We ran MACE-MPA-0 (machine-learned potential) on Y4Sc3GaO12 (P-1, triclinic) and found that its volume is 12.3 Å³ per atom.
We ran DFT (r2SCAN) on Sc5Ga2Bi2 (Cmce) and found that its volume is 23.0 Å³ per atom.
In the lab, Li5Tl2 (R-3m) shows a volume of 18.71 Å³/atom (diffraction). When Li5Tl2 (R-3m, rhombohedral) is calculated with DFT (r2SCAN), the volume is 18.5 Å³ per atom.
Experiment gives unstrained K2Te (Fm-3m) a volume of 45.15 Å³/atom (diffraction). We ran WC on antifluorite dipotassium telluride (+4.5% uniaxial strain along [001]) and found that its volume is 45.5 Å³ per atom.
In the lab, unstrained Y2Si2O7 (P-1) shows a volume of 11.89 Å³/atom (diffraction). We ran DFT (r2SCAN) on α-Y2Si2O7 (P-1) (-1% uniaxial strain along [001]) and found that its volume is 11.9 Å³ per atom.
We ran r²SCAN+rVV10 on RbLuZnSe3 (Cmcm) and found that its volume is 27.1 Å³ per atom.
When RbKAg2Te2 (P-3m1, trigonal) is calculated with vdW-DF3-opt2, the volume is 32.4 Å³ per atom.
We ran r²SCAN+rVV10 on ScIrS3 (R-3m, rhombohedral) and found that its volume is 19.3 Å³ per atom.
We ran DFT (r2SCAN) on Y3Ir2Zn (P4/mmm, tetragonal) and found that its volume is 20.8 Å³ per atom.
When RhPt2Al2 (C2/m, monoclinic) is calculated with hybrid DFT (HSE06), the volume is 14.9 Å³ per atom.
When Ta5Ti3Si8 (Cm, monoclinic) is calculated with DFT-PBEsol, the volume is 14.8 Å³ per atom.
We ran GFN1-xTB (tight binding) on Sn6SiGe3 (Imm2, orthorhombic) (at 0.5 GPa) and found that its volume is 29.0 Å³ per atom.